Simulation summary

HSE06 run on Ca2LaNbO6 (space group Pc) finished: calculated band-gap energy = 5.10 eV
HSE06 run on rock-salt muriate of potash finished: calculated band-gap energy = 6.60 eV [experimental value: band gap 8.7 eV (rock salt, mostly low-temperature values)]
r²SCAN+rVV10 run on CuRhO2 (space group P6_3/mmc) finished: calculated band-gap energy = 0.97 eV [experimental value: CuRhO2 (3-layer polytype, R-3m): band gap 1.9 eV (powder, absorption edge in diffuse reflectance)]
HSE06 run on Cu2GaBO4 (space group I-4) finished: calculated band-gap energy = 1.58 eV
HSE06 run on K2NaPaSe4 (space group P2/m) finished: calculated band-gap energy = 2.32 eV
HISS run on Sr2CuSi (space group R3m), on the lattice of Sr2CuGa finished: calculated band-gap energy = 0.00 eV
r2SCAN run on Ba2Pt6GaGe (space group R-3m) finished: calculated band-gap energy = 0.00 eV
r²SCAN+rVV10 run on KCuSe (space group Pnma) finished: calculated band-gap energy = 0.49 eV
r2SCAN run on NiP2 (nickel diphosphide) (space group Pnnm), on the lattice of NiAs2 finished: calculated band-gap energy = 0.00 eV [experimental value: unstrained NiP2 (monoclinic, C2/c): band gap 0.5 eV (polycrystal, thermal gap, extrapolated to 0 K, resistivity versus temperature)]
r²SCAN+U run on Rb2KMn2F7 (space group I4/mmm) finished: calculated band-gap energy = 3.99 eV
PBEsol run on Mg4TeSeS10 (space group P-1), at 3 GPa finished: calculated band-gap energy = 0.00 eV
GW (G0W0@r²SCAN) run on InGaAlSb3 (space group Cm), +1.5% uniaxial strain along [001] finished: calculated band-gap energy = 1.07 eV